compound  symmetry  system  theory  remark  V/N [Å³/atom]  experiment
BiGaO3  Pcca  -0.75% biaxial strain in the (010) plane  DFT-r2SCAN  -  13.8  -
CaBr2  Pa-3  -  r2SCAN+rVV10  -  30.1  CaBr2 (Pnnm): volume = 32.74 Å³/atom (diffraction)
Zn1.5Mg0.5PN3  Cmc2_1  disordered solid solution  DFT-r2SCAN  -  10.5  -
LaSb2Se2Y3  Pm  -1% biaxial strain in the (100) plane  DFT-r2SCAN  -  27.8  -
FeGaHf4  P4/mcc  -  SevenNet-0 (machine-learned potential)  -  19.2  -
Al2BInN4  P-42m  +1.2% uniaxial strain along [001]  DFT-r2SCAN  -  10.3  -
C8H30N4O24Sc2  P-1  -  r2SCAN+rVV10  -  9.1  -
TiNb3W3Al  R3  -0.75% uniaxial strain along [11-20]  DFT-HSE06  -  16.4  -
BSiZr3  Cmcm  -  PET-OMat-S (machine-learned potential)  -  18.0  -
Hf4CF3  Pm-3m  -  DFT-r2SCAN  -  13.5  -
GeO4Zn2  Imma  -  PET-OMAD-S (machine-learned potential)  -  10.5  GeO4Zn2 (R-3): volume = 13.41 Å³/atom (diffraction)
Ba2MnSe4  Fmmm  -  MACE-MPA-0 (machine-learned potential)  not the ground state  28.9  -
Tl6SeI4  P4/mnc  -  DFT-r2SCAN  -  39.0  volume = 37.04 Å³/atom (diffraction)
BClCuH4O4  P4/n  -  DFT-r2SCAN  -  9.7  volume = 9.67 Å³/atom (diffraction)
Sr2ScRuO6  C2/m  -  DFT-r2SCAN  -  12.7  -
ordered Hf0.75Ti0.25N  R-3m  -  DFT-r2SCAN  -  11.1  -